First-principles data

r2SCAN+rVV10 predicts that monoclinic ZrTe2Se [P2_1/m, #11] has a formation energy from the elements of -0.97 eV atom⁻¹. DFT-r2SCAN predicts that rhombohedral InGaO3 [R-3, #148] has a formation energy from the elements of -1.93 eV atom⁻¹. DFT-r2SCAN predicts that tetragonal yttrium orthoniobate [P-4m2, #115] (pressurized to 8 GPa) has a calculated band gap of 2.07 eV. Experimentally, YNbO4 (C2/c) has an optical gap of 4.4 eV (at an unstated temperature, from Tauc plots of transmittance, on a single crystal). DFT-PBEsol predicts that hexagonal MoRh3 [P-6m2, #187] has a mean density of states in a window of roughly ±0.2 eV centred on EF of 1.133 states/eV per atom, a mean magnitude of the group velocity on the Fermi surface of 3.596 10⁵ m/s, an orientationally averaged unscreened plasma frequency of 6.194 eV, a bare in-plane plasma frequency ωp,ab of 6.895 eV, a free-carrier plasma energy in the c direction of 4.474 eV and a directionally averaged resistivity–mean free path product of 6.378 10⁻¹⁶ Ω m². DFT-r2SCAN gives rhombohedral TaRe2B6 [R-3m, #166] a net magnetic moment μ of 0.00 μB per atom. DFT-r2SCAN predicts that orthorhombic CeNiSi2 [Cmcm, #63] has an atomic volume of 16.9 Å3/atom. DFT-PBE gives orthorhombic Sn2SiGeO8 [Immm, #71] (remark: doubtful: it includes the strain energy of another functional's geometry) a mixing enthalpy with respect to Cmmm SnSiO4 and Cmmm SnGeO4 of 3.494 meV atom⁻¹. DFT-r2SCAN gives LaNi [Cmcm] a volumetric mass density of 7.21 g/cm³, a signed distance to the hull of all other phases (positive above) of -17 meV atom⁻¹, a cohesion energy of 4.56 eV atom⁻¹ and a DOS at the Fermi level of 0.79 per eV per atom. r2SCAN+rVV10 predicts that monoclinic ZrIBr [P2_1/m, #11] has a calculated band gap of 0.28 eV. DFT-r2SCAN gives Cu3Ga4AsSe6 [R3] a net magnetic moment μ of 0.00 μB per atom. optB86b-vdW predicts that CuAuCl2 [C2/c] has an atomic volume of 22.6 Å3/atom. PBEsol+DMFT at 600 K, paramagnetic predicts that cubic potassium hexaiodotechnetate [Fm-3m, #225] (double counting: following, kelvin: 600) has a max. long-lived local moment mz (DMFT, PM phase) of 2.9 Bohr magnetons and a maximum instantaneous local moment along a single axis (DMFT) of 3.13 Bohr magnetons. r2SCAN+rVV10 predicts that tetragonal NiTcI6 [P4_2/m, #84] has a net magnetic moment μ of 0.12 μB per atom. HSE03 predicts that AlBN2 [R3m] has a calculated smallest direct gap of 5.049 eV. DFT-PBEsol predicts that Ti [P6/mmm] (+1% uniaxial strain along [1-100]) has an atomic volume of 16.5 Å3/atom. In experiments on unstrained Ti (P63/mmc), the volume is 17.66 Å³/atom (diffraction). PET-MAD-S 1.6 (machine-learned potential) predicts that zinc monoselenide (ε_biax = +1.6% in the (001) plane) has an atomic volume of 23.1 Å3/atom. When unstrained ZnSe (F-43m) is measured, the volume is 22.76 Å³/atom (diffraction). PBEsol with the coupling to phonons predicts that tetragonal CaIn5Sn2 [I4/mmm, #139] has an electronic specific heat coefficient γ of 20.77 mJ/(mol K²). DFT-r2SCAN predicts that tetragonal Th2Os [I4/mcm, #140] has an atomic volume of 26.0 Å3/atom. r2SCAN+rVV10 gives La3ZrBi2Sb3 [P63/mcm] (wavelength: 633, thickness: 10) a lowest plasma energy Ep over electric-field directions of 1.82 eV, a plasma frequency anisotropy ωp,mid/ωp,max along the principal axes of 0.38, a reflectivity R(λ = 633 nm) of 50 %, a plasmonic quality factor −ε1/ε2 at 633 nm of 0.00, a L* of 76 and a CIELAB a* of 2. DFT-HSE06 gives Cs2Hg2BiSb [Pmm2] a calculated band gap of 0.00 eV. DFT-PBEsol predicts that orthorhombic InSbTeSe [Ima2, #46] (keeping the InGaTeSe lattice) has a mean density of states in a window of roughly ±0.2 eV centred on EF of 0.427 states/eV per atom. DFT-r2SCAN gives rhombohedral TlYSe2 [R-3m, #166] a formation energy from the elements of -1.62 eV atom⁻¹. DD-RSH-CAM predicts that LiCaAlF6 [P-31c] has a calculated band gap of 14.92 eV. Experimentally, it has a band gap of 12.65 eV (Li2ZrF6 type). WC predicts that RuSi [P213] (on the lattice of CoSi) has a calculated band gap of 0.21 eV.